formula; space group; system; experiment; method; result
BaSi2; Pbcm; -; BaSi2 (Pnma): formation enthalpy = -140 kJ/mol (powder, Knudsen effusion vapour pressures); LAK; formation energy from the elements -0.33 eV atom⁻¹
α-calcium nitride; -; V_Ca[0], Ca-rich; -; DFT (r2SCAN); ΔEf 4.77 eV
Ca₄CmO(BO₃)₃; Cm; -; -; DFT (r2SCAN); hole effective mass along c 9.1 m_0
TlSb₃S₅; P2₁/c; -; -; r2SCAN+rVV10; "density 5.22 g/cc; energy relative to competing phases -2 meV per atom; E_coh 3.27 eV atom⁻¹"